HgS (R3m, rhombohedral) / PBEsol / cell volume per atom 25.5 Å³/atom [experiment: HgS (F-43m): volume 25.05 Å³/atom (diffraction)]
Pt2AgSe3 (P-3m1, trigonal) / r²SCAN / cell volume per atom 20.9 Å³/atom
P2O5 (C2/c, monoclinic) / PBEsol / cell volume per atom 9.5 Å³/atom [experiment: P2O5 (Pnma): volume 11.50 Å³/atom (233 K, diffraction)]
beta-Si3N4, under uniaxial strain of -1.5% in the [11-20] direction / PBEsol / cell volume per atom 10.4 Å³/atom [experiment: unstrained Si3N4 (P63/m): volume 10.39 Å³/atom (200 K, diffraction)]
Zn5PbSe4Te2 (P3m1, trigonal) / PET-OMat-S (machine-learned potential) / cell volume per atom 28.0 Å³/atom
MnLaFrSe3 (Cmcm, orthorhombic) / r²SCAN+rVV10 / cell volume per atom 33.6 Å³/atom
ScAlN2 (R3m), +3% biaxial strain in the (0001) plane / PBEsol / cell volume per atom 12.9 Å³/atom
KNaAl2Ge2 (P4mm), at 8 GPa / PBEsol / cell volume per atom 19.8 Å³/atom
Sb2O3 (P6_3mc, hexagonal) / PBEsol / cell volume per atom 13.5 Å³/atom [experiment: Sb2O3 (Fd-3m): volume 17.17 Å³/atom (diffraction)]
ZrSc2Y2P3 (P4/nmm, tetragonal) / r²SCAN+rVV10 / cell volume per atom 22.2 Å³/atom
RhYSbO (P4/nmm, tetragonal) / r²SCAN / cell volume per atom 18.3 Å³/atom
AlRh4VMg2 (Fd-3m, cubic) / PBEsol / cell volume per atom 13.7 Å³/atom